Simulation summary

Within rVV10, fcc Cu (-1.6% (001) biaxial strain) is found to have a volume of 12 Å3/atom. In experiments on unstrained Cu (Fm-3m), the volume is 11.81 Å³/atom (diffraction).
Within DFT-r2SCAN, CdPt3O6 [Cmmm] is found to have a volume of 12 Å3/atom.